Computed values

r2SCAN meta-GGA predicts that tetragonal ordered SrMg0.5Zn0.5 (space group P4/mmm, tetragonal) has a bulk modulus of 24 GPa.
HSE06 hybrid DFT gives a substitutional vanadium impurity at the silicon site in melt-quenched amorphous Si40N40O20 (arithmetic mean over sites) (remark: this method failed its lab check in oxides; a learned potential made the glass) a transition level above valence band (+1/0) of 0.72 eV, a transition level below conduction band (+1/0) of 3.96 eV, a transition level above valence band (0/-1) of 2.23 eV, a transition level below conduction band (0/-1) of 2.45 eV, a transition level above valence band (-1/-2) of 4.18 eV and a transition level below conduction band (-1/-2) of 0.51 eV.
r2SCAN+rVV10 gives trigonal SrMg2Br6 (space group P-31m, trigonal) an energy above hull of 33 meV/atom, a cohesive energy of 3.52 eV/atom and a density of 3.83 g/cm³.
r2SCAN meta-GGA predicts that Mg4RhIrGe2 (space group P-6m2) has a plasma frequency of 5.08 eV, a rms Fermi velocity of 8.34 ×10⁵ m/s, a resistivity times mean free path of 17.2 ×10⁻¹⁶ Ω m², a lowest plasma frequency of 1.39 eV, a highest plasma frequency of 6.15 eV and a resistivity times mean free path along best axis of 12.1 ×10⁻¹⁶ Ω m².
HSE06 hybrid DFT predicts that rhombohedral ThOsH6 (space group R-3m, rhombohedral) (+2% isotropic strain within the (10-10) plane) has a calculated smallest direct gap of 3.623 eV.
LAK predicts that a neutral Zn interstitial in Cd5ZnS2Te4 (space group Pm) (24-atom cell, from the pure elements) (remark: doubtful: it includes the strain energy of another functional's geometry) has a formation energy of 2.53 eV.
B3LYP gives monoclinic neodymium orthophosphate a formation energy of -3.21 eV per atom. When NdPO4 (P21/c) is measured, the formation enthalpy is -1965 kJ/mol, or -3.394 eV/atom (monazite, powder, 298.15 K, high temperature drop solution calorimetry).
r2SCAN+rVV10 with HSE06 band edges predicts that orthorhombic ScAlN2(010) [wurtzite (10-10)] on an aragonite-type NdBO3(101) substrate (remark: 4f levels left out) has a valence offset (film less substrate) of 1.91 eV and a conduction offset (film less substrate) of -0.30 eV.
r2SCAN+rVV10 shifted to the HSE06 gap gives Ru(HF2)F4 (space group P-1) a refractive index at long wavelengths of 1.76, an electronic permittivity of 3.10, a refractive index at 589 nm of 1.81, a birefringence at long wavelengths of 0.247, a birefringence at 589 nm of 0.287 and a Abbe number of 17.
r2SCAN meta-GGA gives monoclinic K2ThO3 (space group C2/m, monoclinic) a volume of 18.6 Å³ per atom.
r2SCAN+rVV10 gives monoclinic La5YP6 (space group C2/m, monoclinic) a colour CIELAB (L*) of 63, a colour CIELAB (a*) of 3, a colour CIELAB (b*) of 1 and a colour CIELAB (C*) of 3.
PET-MAD-S 1.6 (machine-learned potential) predicts that orthorhombic In6P5Sb (space group C222, orthorhombic) has a lowest optical phonon at the zone centre (negative if imaginary) of 52.94 cm⁻¹, a mean lattice thermal conductivity at 300 K of 19.56 W/(m K) and a mean lattice thermal conductivity at 300 K with a single isotope of each element of 19.68 W/(m K).
r2SCAN meta-GGA gives orthorhombic phosphorus oxynitride (PON) (space group I212121, orthorhombic) a vibrational free energy (50 K) of 115 meV/atom, a vibrational free energy (100 K) of 115 meV/atom, a vibrational free energy (200 K) of 110 meV/atom, a vibrational free energy (298 K) of 101 meV/atom, a vibrational free energy (600 K) of 46 meV/atom and a vibrational free energy (1000 K) of -74 meV/atom.
r2SCAN+U predicts that orthorhombic Ba2Mn2O5 (space group Imma, orthorhombic) has a magnetic moment of 0.89 μB per atom.
r2SCAN meta-GGA gives tetragonal Mo2Rh9Cu (space group P4/mmm, tetragonal) a quadrupole coupling size (Cu) of 6.25 MHz and a highest NQR line (Cu) of 3.13 MHz.
PET-OMAD-S (machine-learned potential) predicts that hexagonal barium telluride (BaTe) (space group P63/mmc, hexagonal) (remark: without LO-TO splitting) has a highest zone-center phonon of 120 cm⁻¹.